Computed values

MgV2I6 (C2/m, #12)
functional: r²SCAN+U+rVV10
Néel point: 19 K
magnetic transition temperature (MFA): 33 K
Curie–Weiss temperature: 25 K
magnon band width: 8.5 meV
spin-wave velocity along the fastest direction: 1.0 km s⁻¹
lowest magnon propagation speed: 0.38 km s⁻¹

BaMg9Pt2 (I41/amd, #141)
functional: r2SCAN
ρλ figure of merit along the worst transport axis: 22.6 ×10⁻¹⁶ Ω m²

rhombohedral lanthanum aluminate (R-3c, #167)
functional: optB86b-vdW
V/N: 10.9 Å3/atom
experimental value: volume = 10.85 Å³/atom (diffraction)

PmBiO2Br2 (P4mm)
functional: r²SCAN+rVV10
formation energy per atom: -2.26 eV/atom

Ba4TiSb4 (P42/nmc, #137), La_Ba
functional: r²SCAN+rVV10 with HSE06 band edges
no. of unpaired electrons for defect charge +1: 0.00
no. of unpaired electrons for defect charge 0: 1

(01-11)-oriented Sr3Cr2MoO9 surface (P-3m1, #164), terminated by Cr2MoO6 over Sr3O3, from the bulk band edges
functional: HSE06
CBM depth below vacuum: 3.76 eV

Y3AsTe2 (Immm, #71)
functional: r²SCAN+rVV10
wavelength of the dip in R(λ): 630 nm
dip reflectance: 17 %

tetragonal rutile vanadium dioxide, up-up-down-down spin configuration
functional: PBEsol
largest atomic spin magnetic moment: 0.693 μB
ΔE vs. the state converged from a ferromagnetic initial guess: 46.01 meV per V atom
DOS within ~0.4 eV of EF: 0.725 states/eV per atom

Li2InAlSeS3 (P1, #1), +0.8% isotropic strain within the (001) plane
functional: PBEsol
lowest ω_opt(Γ) (< 0 if imaginary): 83.49 cm⁻¹

lithium nickel vanadate (C2/c, #15)
functional: r²SCAN+U
magnetic moment: 0.00 μ_B/atom

BaY2Si2O7F2 (P-1, #2), K_Ba
functional: r²SCAN with HSE06 band edges
remark: further charges may be stable
no. of unpaired electrons for defect charge 0: 1
no. of unpaired electrons for defect charge -1: 0.00

Ce3UO8 (R-3m, #166)
functional: HSE06
largest absolute integrated magnetization in any U atomic sphere: 0.87 μB
largest absolute integrated magnetization in any Ce atomic sphere: 0.49 μB

orthorhombic Ni4Nb2O9 (Pbcn, #60)
functional: r²SCAN+U and HSE06
ion-clamped dielectric constant: 4.83
ε0 − ε∞: 9.81
refractive index: 2.20
optical birefringence: 0.064
optical reflectivity at photon energies below Eg: 0.140
αel: 21.3 Å³ per formula unit

EuPdGa3 (Cmcm, #63)
functional: r2SCAN
magnitude of the Pd quadrupole coupling constant: 66.7 MHz
highest Pd NQR frequency: 19.3 MHz

SrInAlS4 (P4/nbm, #125), constrained to the SrGaAlS4 lattice
functional: GW (G₀W₀@r²SCAN)
computed smallest valence-to-conduction band gap at the same k-point: 4.713 eV

Cu3In3O8 (P21/c, #14), evaluated at temperature T = 300 K
functional: r2SCAN
lattice thermal conductivity along the a axis: 9.4 W/m-K
lattice thermal conductivity along [010]: 7.5 W/m-K
c-axis lattice thermal conductivity: 7.5 W/m-K